DFT results

r2SCAN+rVV10 predicts that MgAl<sub>4</sub> [P-3m1, No. 164] has a volume of 17.0 Å³ per atom.

r2SCAN gives Zr<sub>5</sub>Ge<sub>4</sub> [P4<sub>1</sub>2<sub>1</sub>2, No. 92] a volume of 19.3 Å³ per atom.

r2SCAN predicts that LaCu<sub>3</sub>O<sub>6</sub> [R3m, No. 160] has a volume of 13.0 Å³ per atom.

SG4 predicts that CsN<sub>3</sub> [R-3m, No. 166] has a volume of 27.8 Å³ per atom.

r2SCAN+rVV10 gives Na<sub>3</sub>PrY<sub>2</sub>Te<sub>6</sub> [C2/m, No. 12] a volume of 31.9 Å³ per atom.

r2SCAN+rVV10 gives mcbirneyite (Cu<sub>3</sub>V<sub>2</sub>O<sub>8</sub>) a volume of 11.6 Å³ per atom. As measured, it has a volume of 11.98 Å³/atom (diffraction).

r2SCAN predicts that Mg<sub>5</sub>ScPd<sub>3</sub>Zn<sub>3</sub> [Imm2, No. 44] has a volume of 16.7 Å³ per atom.

r2SCAN+rVV10 predicts that Cs<sub>2</sub>Pd<sub>3</sub>Se<sub>6</sub>U [Fmmm] has a volume of 28.9 Å³ per atom. In experiments on it, the volume is 28.64 Å³/atom (100 K, diffraction).

r2SCAN predicts that V<sub>3</sub>MoFe<sub>2</sub> [Cmmm, No. 65] has a volume of 13.2 Å³ per atom.

r2SCAN predicts that Y4Hf3O12 [P-1] has a volume of 13.0 Å³ per atom.

r2SCAN gives MnRuZn2 [I4/mmm] a volume of 13.7 Å³ per atom.

r2SCAN+rVV10 predicts that Ba<sub>2</sub>Sn<sub>2</sub>S<sub>5</sub> [C2/m, No. 12] has a volume of 28.2 Å³ per atom.

HSE06 gives AuNi2InSn4 [P-3m1] (-1% biaxial strain in the (11-20) plane) a volume of 20.3 Å³ per atom.

r2SCAN predicts that Co5In6 [Immm] has a volume of 16.4 Å³ per atom.

PET-OMat-S (machine-learned potential) gives Mg<sub>2</sub>NiAl [P6<sub>3</sub>/mmc, No. 194] (-1.5% uniaxial strain along [1-100]) a volume of 16.8 Å³ per atom.

r2SCAN predicts that Lu2Cu2O5 [Pna21] has a volume of 12.5 Å³ per atom. When it is measured, the volume is 12.50 Å³/atom (diffraction).

r2SCAN predicts that YHfGe2N5 [Pnma] has a volume of 14.1 Å³ per atom.

r2SCAN gives CsH2PO3 [P21/c] a volume of 16.2 Å³ per atom. When it is measured, the volume is 16.09 Å³/atom (150 K, diffraction).

TM predicts that B<sub>4</sub>P<sub>2</sub>AsSb [P-4m2, No. 115] (-3% uniaxial strain along [001]) has a volume of 13.2 Å³ per atom.

HSE06 predicts that ScGa2YN4 [Pmm2] has a volume of 13.7 Å³ per atom.

PBEsol gives CoNiGe2 [Pmc21] a volume of 12.9 Å³ per atom.

r2SCAN+rVV10 gives alpha-SrCN<sub>2</sub> a volume of 16.4 Å³ per atom. Experimentally, SrCN2 (R-3m) has a volume of 17.12 Å³/atom (293 K, diffraction).

r2SCAN gives MgTaN<sub>2</sub> [P4/mmm, No. 123] a volume of 10.1 Å³ per atom.

rVV10 gives SnTiS<sub>2</sub>Se<sub>2</sub> [P3m1, No. 156] a volume of 23.5 Å³ per atom.